scheelite yttrium phosphate by hybrid DFT (HSE06) -> calculated energy gap 7.31 eV; vs observed: YPO4 (I41/amd): optical gap 8.55 eV (powder, 7 K, exciton peak in VUV luminescence excitation spectrum)
La<sub>3</sub>BiSe<sub>3</sub> (space group R3c) by hybrid DFT (HSE06) -> calculated energy gap 0.85 eV